Within r2SCAN+U, Ca3Cr2Ti3O12 in Ia-3d is found to have an E_hull of 21 meV per atom and a theoretical density of 3.85 g cm⁻³.
MgRh3In2 in Cmmm was studied in r2SCAN, where its reflectance at 450 nm equals 49 %, its reflectance at 550 nm equals 54 %, its reflectance at 633 nm equals 55 % and its reflectance at 650 nm equals 55 %.
Hf2ZnGa in Amm2 was studied in r2SCAN, where its mean interband ε″ (800–2500 nm) equals 20.
K2ZrSb2Se6 in C2/m (temperature: 600, bands: hse06, doping: 21) was studied in Boltzmann transport at a constant relaxation time (r2SCAN's bands fitted to HSE06's, with spin-orbit coupling), where its CRTA Seebeck coefficient α at a p-type doping level of 10²¹ cm⁻³ and 600 K equals 83 uV/K, its hole transport effective mass at 600 K and a carrier density of 10²¹ cm⁻³ equals 0.48 mₑ, its Nv*K* at 600 K for a hole density of 10²¹ cm⁻³ equals 5.3, its peak thermoelectric power factor (PF) for holes at 600 K with a constant relaxation time of 10 fs equals 56.9 μW/(cm K²), its p-type PF_max (best axis, 600 K, τ = 10 fs) equals 88.1 μW/(cm K²) and its p-type PF_best/PF_worst at 600 K and the optimal doping for the best axis equals 127.0.
Within r2SCAN, Ca3P3N7 in P2/c is found to have a 3p-projected electron count per P site in the occupied bands of 1.4, a P 3p-band center vs. VBM (occupied states) of -6.83 eV, a 2p-projected electron count per N site in the occupied bands of 4.5 and a N 2p-band center vs. VBM (occupied states) of -3.25 eV.
Cadmium-site zirconium (ZrCd) in chalcopyrite CdSiAs2 in I-42d (1 in 8) was studied in r2SCAN+D3(BJ)-ATM, where its cell spin magnetic moment equals 2 Bohr magnetons and its maximum spin magnetic moment on a single atom equals 0.888 Bohr magnetons.
Holes in Ba2Ge5Si3O18 in P-6 was studied in HSE06 + SOC, where its thermoelectric power at 300 K and a carrier density of 1e+18 cm⁻³ equals 702 uV/K, its thermoelectric power at 300 K and a carrier density of 1e+19 cm⁻³ equals 503 uV/K, its thermoelectric power at 300 K and a carrier density of 1e+20 cm⁻³ equals 305 uV/K and its thermoelectric power at 300 K and a carrier density of 1e+21 cm⁻³ equals 108 uV/K.
Within r2SCAN+rVV10 with HSE06 band edges, a molybdenum monovacancy (VMo) in 2H-MoSe2 (in the growth that favours it most) (remark: The perfect crystal gains by a distortion that a defect or a carrier set off in another calculation, so it is probably unstable at 0 K, and these numbers are for the undistorted form) is found to have a ΔHf (EF = E_VBM + Eg/2) of 3.32 eV.
The (110) surface plane of AgIn2Sn2 in I4mm (11.5 Å film) was studied in vdW-DF3-opt2 (remark: doubtful: it includes the strain energy of another functional's geometry), where its γ_surf equals 0.53 J/m^2.
Sn3O4 in P2_1/c (at 300 K) was studied in r2SCAN+rVV10, where its median free path ℓ of the phonons that carry heat equals 85 nm, its median phonon group velocity (heat-carrying modes) equals 2.2 km s⁻¹ and its median lifetime of the phonons responsible for heat conduction equals 32 ps.
Within r2SCAN, La2Pt3Zn4In in P-4m2 is found to have a lightness in the CIE L*a*b* color space of 78, an a* value of 2, a CIE 1976 b* coordinate of 9 and a C*ab of 9.
Within r2SCAN, CaAg2In in Fm-3m is found to have an unscreened Drude ħω_p of 6.35 eV, a first (lowest) plasmon energy of 3.56 eV, a width of the transparency window above the plasmon of 0.00 eV, a localized surface plasmon resonance quality factor −ε1/ε2 at 633 nm of 1.4, a solar absorptance αs (opaque) of 26 % and a visible light transmittance of a 10 nm film of 36 %.
Within HSE06, Sc2Te3 in Fddd (+0.5% biaxial strain in the (100) plane) is found to have a cell length a of 8.277 angstrom, a b of 11.77 angstrom, a lattice constant c of 24.90 angstrom, a theoretical density of 5.176 g cm⁻³, a mean NN distance of 2.904 angstrom and a distance from tellurium to the closest atom in its first coordination shell of 2.900 angstrom. In experiments on Sc2Te3 (Fddd), a = 8.222, b = 11.629, c = 24.608 Å (298 K, diffraction, on the paper's own axes). In experiments on unstrained Sc2Te3 (hexagonal), the density is 5.29 g/cm³ (298 K).
Within r2SCAN+U, Bi25FeO39 in P1 is found to have a stiffness coefficient c24 of 1.9 GPa, a stiffness coefficient c25 of 1.8 GPa, a stiffness coefficient c26 of 13.6 GPa, a stiffness coefficient c34 of 4.5 GPa, a stiffness coefficient c35 of 0.4 GPa and a stiffness coefficient c36 of -6.1 GPa.
Within r2SCAN, Pd8Al2Sb in C2/m is found to have a ρλ along the worst axis of 15.5 ×10⁻¹⁶ Ω m².
AcInTe2 in P21/m was studied in r2SCAN, where its average nearest-neighbor distance for indium atoms equals 2.892 angstrom.